First-principles data

tetragonal Ca₅ZnGa₂ [I4/mcm] was studied in r2SCAN, where its bulk modulus equals 30 GPa. Within r2SCAN+rVV10, a neutral C vacancy in C2H5KN3O4PS [P-1] (site 2i at 0.29 0.5 0.36, C-rich) (remark: ends as another defect, in which one N atom has moved into the empty site) is found to have a change of net moment of 0.0 μB. Within PBEsol, hexagonal HfTiAsP [P6₃mc] is found to have a lowest optical phonon at the zone centre (negative if imaginary) of 88.98 cm⁻¹. hexagonal Pt₂HfAl [P6₃/mmc] was studied in r2SCAN, where its nearest neighbours (Pt–Al) equals 2.57 Å and its nearest neighbours (Pt–Hf) equals 2.83 Å. Mg2Cd2Te3Se [C2] was studied in r2SCAN+rVV10 and r2SCAN, where its strongest infrared line equals 273 cm-1, its strongest infrared line's intensity equals 295 km/mol, its total infrared intensity equals 1603 km/mol and its highest polar longitudinal frequency equals 294 cm-1. Within r2SCAN, Cu3Pt4O12 [Im-3] is found to have a theoretical band gap with spin-orbit coupling of 0.00 eV. the VB (010)/ScPdSb (110) interface was studied in r2SCAN+rVV10 (remark: this method failed a lab check: work of separation), where its work of separation equals 2.84 J/m². orthorhombic MnCo₅Ga₆ [Immm] was studied in r2SCAN, where its density equals 8.82 g/cm³, its energy above competing phases equals 42 meV/atom, its cohesive energy equals 3.83 eV/atom and its states at Fermi level equals 0.31 per eV per atom. orthorhombic BCTSe [Ama2] (for T = 300 K) was studied in r2SCAN+rVV10, where its frequency below which heat is carried (50%) equals 27 cm-1 and its frequency below which heat is carried (90%) equals 48 cm-1. hexagonal Rb₃TcF₈ [P6₃mc] was studied in r2SCAN, where its hole mass (in the ab plane) equals 46 m_e. hexagonal LaYGa₆ [P6̄m2] was studied in r2SCAN, where its colour CIELAB (L*) equals 86, its colour CIELAB (a*) equals -1, its colour CIELAB (b*) equals 4 and its colour CIELAB (C*) equals 4. Within HSE06, orthorhombic CaAu₂GeS₄ [I222] is found to have a theoretical band gap of 2.25 eV. hcp cadmium metal [P6₃/mmc] (-1.5% uniaxial strain parallel to [112̄0]) was studied in r2SCAN (remark: doubtful: the k-mesh, or the interpolation on it, may be too coarse), where its resistivity at 300 K equals 13.1 μΩ cm. Experimentally, unstrained Cd (hcp, P63/mmc) has a resistivity of 6.8 μΩ cm. the 2D heterostructure Bi₂Te₃/CdI₂ was studied in HSE06 with r2SCAN's spin-orbit shift, where its theoretical lower sheet's gap equals 3.12 eV. Within r2SCAN, trigonal Y₂PdGa₆ [P3̄m1] is found to have a nearest neighbours (Pd–Ga) of 2.57 Å and a nearest neighbours (Y–Ga) of 3.08 Å. Within r2SCAN, Nb2Rh5Ga [Pbam] is found to have a reflectance (450 nm) of 62 %, a reflectance (550 nm) of 60 %, a reflectance (633 nm) of 59 % and a reflectance (650 nm) of 59 %. Within r2SCAN, orthorhombic Pa₂U₂Se₇ [Imm2] is found to have a volume of 25.3 Å³/atom. cubic silicon(IV) selenide [Pa3̄] was studied in r2SCAN+rVV10 (remark: doubtful: it includes the strain energy of another functional's geometry), where its formation energy equals -0.01 eV/atom. Measurements on SiSe2 (Ibam) find a formation enthalpy of -180 kJ/mol (298 K, thermochemical tables). Tl2B4O7 [P-1] was studied in r2SCAN, where its energy above hull equals 0.0 meV/atom, its cohesive energy equals 5.99 eV/atom, its density equals 5.36 g/cm³ and its formation energy with spin-orbit coupling equals -2.209 eV/atom. monoclinic CsRb₃Mg₂Pb₂ [Pm] was studied in r2SCAN, where its rms displacement along one axis at 0 K (Cs) equals 0.056 Å, its rms displacement along one axis at 0 K (Rb) equals 0.065 Å, its rms displacement along one axis at 0 K (Mg) equals 0.073 Å and its rms displacement along one axis at 0 K (Pb) equals 0.046 Å. Within MS-PBEl, Te-site Se (Se_Te) in tetragonal TiSnTe₄ [I4̄] (sublattice concentration 1/32) is found to have a theoretical widest gap near the Fermi level of 0.218 eV and a theoretical gap between filled and empty levels of 0.218 eV. The (101̄0) surface of hexagonal Y₆Ga₂Al [P6̄2m] (20.2 Å thin film) was studied in HSE12s, where its work function equals 2.79 eV. Within r2SCAN, monoclinic Lu₂OS₂ [P2₁/c] (at 2.5 GPa) is found to have a volume of 17.8 Å³/atom. tetragonal zircon bismuth orthovanadate ((001) plane strained biaxially by +0.75%) was studied in vdW-DF-cx, where its lowest optical phonon at the zone centre (negative if imaginary) equals 62.16 cm⁻¹.